{"compound": "K2SO4", "space_group": "Pnma", "system": "electrons", "method": "HSE06 with spin–orbit coupling", "Seebeck coefficient α for a doping density of 1e+18/cm³ at 600 K [uV/K]": -497, "Seebeck coefficient α for a doping density of 1e+19/cm³ at 600 K [uV/K]": -301, "Seebeck coefficient α for a doping density of 1e+20/cm³ at 600 K [uV/K]": -126}
{"compound": "intermetallic TaTiRu3", "space_group": "Cmcm, orthorhombic", "method": "PET-MAD-S 1.6 (machine-learned potential)", "bulk modulus [GPa]": 195}
{"compound": "LuS(100) grown on GeSb2Te4(0001)", "method": "r2SCAN+rVV10", "remark": "this method failed a lab check: work of separation", "work of separation per unit area [J m⁻²]": 0.85}
{"compound": "calcium gold antimonide Ca5Au2Sb5", "space_group": "C2/m, monoclinic", "method": "r2SCAN+rVV10", "ε1 at 633 nm": 9.8, "imaginary dielectric function ε2(633 nm)": 12}
{"compound": "iron silicide Fe5Si", "space_group": "P-3m1, trigonal", "method": "r2SCAN", "one-dimensional rms displacement of Fe atoms at 0 K [Å]": 0.039, "one-dimensional rms displacement of Si atoms at 0 K [Å]": 0.051}
{"compound": "intermetallic FeCo3Ga2(103) surface", "space_group": "P4/mmm, tetragonal", "method": "r2SCAN", "work function φ [eV]": 4.70}
{"compound": "KCrS2O8", "space_group": "P-3", "method": "PBEsol", "lowest optical-branch frequency at the BZ center (negative for an imaginary mode) [cm⁻¹]": 83.25}
{"compound": "ordered NiRhGe0.5Si0.5", "space_group": "Pmc2_1, orthorhombic", "method": "r2SCAN", "N_3d(EF) of Ni in states/(eV·Ni atom)": 0.73, "N_4d(EF) of Rh in states/(eV·Rh atom)": 0.81, "N_4s(EF) of Ge in states/(eV·Ge atom)": 0.037, "N_4p(EF) of Ge in states/(eV·Ge atom)": 0.29, "N_3p(EF) of Si in states/(eV·Si atom)": 0.26}
{"compound": "Ag2 S1 Sn1 Te2", "space_group": "Cmc2_1, orthorhombic", "method": "r2SCAN+rVV10", "RMS atomic displacement (Te, a axis, 298 K) [Å]": 0.138, "square root of the b-axis mean-square displacement of Te at 298 K [Å]": 0.170, "298 K rms displacement ⟨u_c²⟩^(1/2) of tellurium atoms [Å]": 0.162, "RMS atomic displacement (S, a axis, 298 K) [Å]": 0.161, "square root of the b-axis mean-square displacement of S at 298 K [Å]": 0.132, "298 K rms displacement ⟨u_c²⟩^(1/2) of sulfur atoms [Å]": 0.125}
{"compound": "intermetallic LuScIn", "space_group": "P4/nmm, tetragonal", "method": "r2SCAN", "c-axis resistivity scaling figure of merit (ρ0λ) [10⁻¹⁶ Ω m²]": 30.33}
{"compound": "At2 C1 Lu2", "space_group": "P-3m1, trigonal", "system": "at a temperature of 600 K", "method": "r2SCAN+rVV10", "cubic force at classical thermal amplitudes (% of harmonic)": 23, "percent 4-phonon contribution to τ⁻¹ of heat-carrying phonons": 10, "percentage contribution of tunneling to thermal conductivity": 7}
{"compound": "intermetallic Mg2IrRhZn4", "space_group": "Amm2, orthorhombic", "method": "PET-OMAD-S (machine-learned potential)", "G_VRH [GPa]": 23.30, "VRH Young's modulus [GPa]": 64.14, "Poisson's ratio (Voigt–Reuss–Hill average)": 0.376, "longitudinal sound speed in the polycrystalline material [km/s]": 3.877, "transverse sound velocity vt of the polycrystalline aggregate [km/s]": 1.726, "Debye temperature derived from elastic moduli [K]": 229.8}
{"compound": "intermetallic TiCuAl", "space_group": "Amm2, orthorhombic", "method": "r2SCAN", "E_form [eV/atom]": -0.37}
{"compound": "hafnium cobalt germanide HfCoGe", "space_group": "Pnma, orthorhombic", "method": "PBEsol", "E_form [eV/atom]": -0.75}
{"compound": "ordered ZnGe0.5Si0.5P2", "space_group": "I-4, tetragonal", "system": "silicon-site tin (Sn_Si)", "method": "the study of a defect (r2SCAN, against HSE06's band edges)", "defect formation enthalpy at mid-gap EF under the growth conditions most favourable to the defect [eV]": 0.31, "formation energy of the defect on its preferred site (Fermi level at midgap, most favourable chemical potentials) [eV]": 0.31}
{"compound": "TiPb", "space_group": "Cmcm", "method": "r2SCAN", "volume [Å³/atom]": 21.9}
{"compound": "yttrium rhodium arsenide Y3Rh7As4", "space_group": "C2/m, monoclinic", "method": "r2SCAN", "shear modulus of elasticity [GPa]": 73.3, "Young's modulus (Y) [GPa]": 191, "Poisson's ratio": 0.30, "volumetric mass density [g cm⁻³]": 9.08, "bulk modulus of elasticity [GPa]": 163, "universal elastic anisotropy index": 0.18}
{"compound": "intermetallic SrIn4Ga3", "space_group": "P4/mmm, tetragonal", "method": "PBEsol", "electronic density of states near the Fermi level (within about 0.4 eV) [states/eV per atom]": 0.344}
{"compound": "intermetallic MgCu4Sn", "space_group": "F-43m, cubic", "method": "r2SCAN", "photon-energy span of the hyperbolic band [eV]": 0.00, "C*": 5, "CIELAB L*": 89, "a* (redness/greenness)": -1, "CIE b*": 5, "lowest principal plasma energy [eV]": 4.28}
{"compound": "C6H12N2O8S3Zn", "space_group": "P21", "method": "r2SCAN+rVV10", "hull distance [meV atom⁻¹]": 173, "cohesive energy per atom [eV/atom]": 4.33, "volumetric mass density [g cm⁻³]": 2.14}
{"compound": "intermetallic CaNi3ZnAl", "space_group": "P2/m, monoclinic", "system": "-1.5% strain along the [100] axis, no transverse cell relaxation", "method": "HSE06", "theoretical bandgap energy [eV]": 0.00}
{"compound": "Au1 Sb1 Se3", "space_group": "C2/m, monoclinic", "method": "r2SCAN+rVV10", "shortest Au–Se bond length [Å]": 2.50, "shortest Sb–Se bond length [Å]": 2.62}
{"compound": "C3H3Cu3I3N3", "space_group": "Pnma", "method": "HSE06", "theoretical bandgap energy [eV]": 1.99}
{"compound": "P3 S1 Se2 Y6", "space_group": "C2/m, monoclinic", "method": "r2SCAN", "zz component of the Se electric-field-gradient tensor in its principal axis system [×10²¹ V/m²]": -0.51, "EFG asymmetry parameter η at the Se site": 0.96, "zz component of the S electric-field-gradient tensor in its principal axis system [×10²¹ V/m²]": 0.31, "EFG asymmetry parameter η at the S site": 0.16, "magnitude of CQ(S) [MHz]": 0.526, "maximum sulfur nuclear quadrupole resonance (NQR) frequency [MHz]": 0.264}
{"compound": "Gd", "space_group": "R-3m", "method": "r2SCAN", "shear modulus of elasticity [GPa]": 24.8, "Young's modulus (Y) [GPa]": 61.1, "Poisson's ratio": 0.23, "volumetric mass density [g cm⁻³]": 7.61, "bulk modulus of elasticity [GPa]": 38.0, "universal elastic anisotropy index": 0.27, "lab value": "Gd (P63/mmc): shear modulus = 21.8 GPa (CRC handbook value), Young's modulus = 56.1 GPa (isotropic mean value), bulk modulus = 37.6 GPa (298 K); Gd (hcp, P63/mmc): Poisson's ratio = 0.254, density = 7.901 g/cm³ (297 K)"}
{"compound": "ordered BeGeAs0.5P1.5", "space_group": "C2, monoclinic", "method": "r2SCAN", "total magnetic moment per atom [Bohr magnetons per atom]": 0.00}
{"compound": "SrZn2P2", "space_group": "P-3m1", "method": "r2SCAN", "electronic part of the relative permittivity at the r²SCAN level": 9.53}
{"compound": "intermetallic Hf3Zr3MnSn2", "space_group": "P-62m, hexagonal", "method": "r2SCAN", "maximum ρλ over the transport axes [×10⁻¹⁶ Ω m²]": 46.6}
{"compound": "dithorium oxide phosphate (Th2O(PO4)2)", "space_group": "Cmce, orthorhombic", "system": "thorium-site zirconium (Zr_Th)", "method": "HSE06", "acceptor level (-1/0) above Ev [eV]": 5.79, "acceptor level (-1/0) below Ec [eV]": 1.16}
{"compound": "monoclinic strontium acetylide", "system": "p-type conduction", "method": "r2SCAN with spin–orbit coupling", "Seebeck coefficient α for a doping density of 1e+18/cm³ at 600 K [uV/K]": 838, "Seebeck coefficient α for a doping density of 1e+19/cm³ at 600 K [uV/K]": 640, "Seebeck coefficient α for a doping density of 1e+20/cm³ at 600 K [uV/K]": 442, "Seebeck coefficient α for a doping density of 1e+21/cm³ at 600 K [uV/K]": 248}
{"compound": "As1 Nb1 O4", "space_group": "P-1, triclinic", "system": "freestanding sheet, N = 2 layers", "method": "r2SCAN+D3(BJ)", "cleaving energy [J m⁻²]": 0.28}
{"compound": "BaEu2(PO4)2", "space_group": "R-3m", "method": "HSE06", "theoretical Eg (direct) [eV]": 3.76}